With PBEsol+DMFT, we obtain for Ni<sub>8</sub>N in Fm-3m an electronic specific heat coefficient C<sub>el</sub>/T of 87.633 mJ/(mol K²).
With PBEsol+DMFT, we obtain for CoNi3 in R-3m (+2.4% biaxial strain in the (0001) plane, other dimensions held) an electronic specific heat coefficient C<sub>el</sub>/T of 84.32 mJ/(mol K²).
In experiments on Pt0.5Ni0.5 (alloy, disordered fcc, Fm-3m), the Sommerfeld coefficient is 12.81 mJ/(mol K²) (polycrystal, disordered, low-temperature specific heat). Calculations on NiPt in P3m1 with PBEsol+DMFT yield an electronic specific heat coefficient C<sub>el</sub>/T of 19.060 mJ/(mol K²).
With r2SCAN+rVV10, we obtain for ZnIn2TeS3 in P2/m a heat capacity at constant volume (50 K) of 56.7 J/(mol K), a heat capacity at constant volume (100 K) of 107.8 J/(mol K), a heat capacity at constant volume (200 K) of 149.8 J/(mol K), a heat capacity at constant volume (298 K) of 162.4 J/(mol K), a heat capacity at constant volume (600 K) of 171.5 J/(mol K) and a heat capacity at constant volume (1000 K) of 173.6 J/(mol K).
With DFT-r2SCAN, we obtain for CsPuTeO<sub>6</sub> in Imma a lattice vibrational entropy at 50 K of 36.0 J/(mol K), a lattice vibrational entropy at 100 K of 81.9 J/(mol K), a lattice vibrational entropy at 200 K of 164.7 J/(mol K), a lattice vibrational entropy at 298 K of 230.4 J/(mol K), a lattice vibrational entropy at 600 K of 368.1 J/(mol K) and a lattice vibrational entropy at 1000 K of 477.9 J/(mol K).
Measurements on LiInS2 (Pna21) find a heat capacity of 92.92 J/(mol K) (orthorhombic wurtzite-type (beta-NaFeO2 type), 300 K, calorimetry with Al2O3 reference). With DFT-r2SCAN, we obtain for orthorhombic lithium thioindate (LiInS2) a heat capacity at constant volume (50 K) of 23.2 J/(mol K), a heat capacity at constant volume (100 K) of 47.2 J/(mol K), a heat capacity at constant volume (200 K) of 77.2 J/(mol K), a heat capacity at constant volume (298 K) of 88.4 J/(mol K), a heat capacity at constant volume (600 K) of 96.8 J/(mol K) and a heat capacity at constant volume (1000 K) of 98.8 J/(mol K).
With DFT-r2SCAN, we obtain for IrZnBi in I4/mmm a distance to the convex hull of 137 meV per atom, a cohesion energy of 3.67 eV per atom, a DOS at the Fermi level of 0.37 per eV per atom, a band-structure Sommerfeld coefficient γ<sub>band</sub> of 2.64 mJ/(mol K²), a ρ<sub>calc</sub> of 13.65 g cm⁻³ and a ΔH<sub>f</sub> (incl. SOC) of 0.032 eV per atom.
Calculations on oP10-chromium tetraboride (CrB4) with PET-OMAD-S (machine-learned potential) yield a mean linear expansion coefficient α at 300 K of 5.302 ppm/°C, a Gruneisen gamma at 300 K of 1.262, a Cp (300 K) of 70.75 J/(mol K) and a 298.15 K entropy of 41.045 J/(mol K).